Calculated properties

* divanadium pentoxide (No. 2): HSE06+D3(BJ) calculated direct gap Eg,dir 3.616 eV; vs measured: V2O5 (Pmmn): smallest direct gap = 2.3 eV (powder, diffuse reflectance)
* Mg4PdAg5 (No. 12): r2SCAN meta-GGA D(EF) 0.30 per eV per atom
* LaRh2P (No. 63): r2SCAN meta-GGA single-crystal elastic constant C44 57.6 GPa, single-crystal elastic constant C55 90.4 GPa, single-crystal elastic constant C66 47.1 GPa
* Ti2VMo5 (No. 139): r2SCAN meta-GGA ħω_p (intraband, unscreened) 7.46 eV, lowest of the three principal unscreened plasma energies 7.40 eV, first (lowest) plasmon energy 11.16 eV, negative of the ratio of the real to the imaginary part of the permittivity at 633 nm 0.12, opaque-surface solar absorptance α_sol 32 %, visible light transmission (VLT) through a 10 nm film 15 %
* tetragonal BaWO4(001) with an orthorhombic PbZrO3(001) overlayer: r2SCAN+rVV10 ideal work of separation 1.34 J/m², shortest nearest-neighbour distance across the interface 2.30 angstrom, interfacial dipole shift 0.538 eV
* Co5MnSe8 (F-43m): r2SCAN meta-GGA F_vib(50 K) 36 meV per atom, F_vib(100 K) 33 meV per atom, F_vib(200 K) 18 meV per atom, F_vib(298 K) -8 meV per atom, F_vib(600 K) -129 meV per atom, F_vib(1000 K) -349 meV per atom
* cubic ZnSe(110)/hexagonal WSe2(0001) heterojunction: r2SCAN+rVV10 with HSE06 band edges VBO (ZnSe relative to WSe2) -0.975 eV, CBO (ZnSe relative to WSe2) -0.0489 eV
* Cs2MnSnTe4 (Fddd), (010) surface, ending in 2 Te over Cs2MnSn: r2SCAN+rVV10 change in distance of the outermost Te atoms from the slab midplane on relaxation -0.10 angstrom
* TiGeO4 (No. 65): HSE06 hybrid DFT calculated VBM–CBM gap 2.90 eV
* Sn4SSeTe2 (No. 166), using the Pb4SSeTe2 cell parameters: DFT (PBEsol) softest optical mode frequency at q = 0 (negative if unstable) -63.03 cm^-1
* Y5Ge2Bi (No. 140): r2SCAN meta-GGA shear modulus μ 37.8 GPa, Young's modulus E 94.6 GPa, Poisson ratio 0.25, density ρ 6.20 g/cc, bulk modulus under hydrostatic loading 63.6 GPa, universal anisotropic index 0.15
* TiIrRhCd (No. 216): PET-OMat-S (machine-learned potential) bulk modulus K 187 GPa